Crystal  Symmetry  System  measured  Theory  Computed E$_g$ [eV]
CsNaMnCl$_4$  P2$_1$/m  -  -  HSE06 hybrid DFT  5.37
NaHS  P2$_1$/m  on the lattice of NaHSe  -  DD-PBE0  5.31
MgHgSi$_2$Sb$_4$  I$\bar{4}$  -  -  HSE12s  0.89
RhNpRuO6  P-31c  -  -  HSE06 hybrid DFT  1.50
Zn$_3$HgS$_4$  P$\bar{4}$3m  -  -  DFT (PBEsol)  1.25
TaMoIr2  I4/mmm  -  -  r2SCAN meta-GGA  0.00
Ta$_2$O$_5$  Pmmn  -3% biaxial strain in the (001) plane, other dimensions held  unstrained Ta2O5 (Amm2): band gap = 4.0 eV (powder, diffuse reflectance)  HSE03  3.96
LaAu2Cd2  I4/mmm  -  -  GAM  0.00
Na$_2$PaU$_2$Se$_6$  C2/m  -  -  HSE06 hybrid DFT  0.81
Ba2CrO4  P21/c  -  -  HSE06 hybrid DFT  3.31
HfZr$_3$Ga$_2$  Fmm2  -  -  HSE12  0.00
RbScGaF$_7$  Imma  -  -  GW (G0W0 from r2SCAN)  9.21
CsAlSeS  Ama2  -  -  TPSSh  4.04
Cl$_3$F  Cmc2$_1$  -  -  DSH  7.07
anti-NiAs-type NbN  -  +1% biaxial strain in the (11-20) plane, other dimensions held  unstrained NbN (phase not stated): band gap = 0 eV (a metal, no gap)  mBEEF  0.00
C$_{16}$H$_{14}$N$_4$O$_4$  P$\bar{1}$  -  -  HSE06 hybrid DFT  2.09